According to r2SCAN+rVV10, InBi [P4/nmm] (remark: metallic, and in good metals electrons carry most of the heat) has a charge-carrier thermal conductivity LσT at 300 K calculated with r²SCAN of 15 W/m·K, a K/G of 2.14, a v_l of 2.59 km s⁻¹, a transverse speed of sound of 1.39 km s⁻¹, an average acoustic velocity of 1.55 km s⁻¹, a T_Debye of 148 K and a minimum lattice thermal conductivity κ_min of 0.31 W/m·K. Measurements on it find a Debye temperature of 120 K (single crystal, calorimetric, adiabatic heat-pulse calorimetry). According to LDA, B1 TaC (biaxial ε_∥ = -1.5%, (110) plane) has a calculated band gap of 0.00 eV. According to r2SCAN, BaAu2Ge [I-4m2] has a bulk resistivity times mean free path along the axis where the product is largest of 37.0 ×10⁻¹⁶ Ω m². At the r2SCAN level, Sc₃Ru₂PdSn₃ [P6̄2m] shows a modulus of rigidity of 51.6 GPa, a Young's modulus (Y) of 136 GPa, a Poisson ratio (ν) of 0.32, a density of 7.84 g/cm^3, a bulk modulus of elasticity of 124 GPa and a universal elastic anisotropy index of 0.28.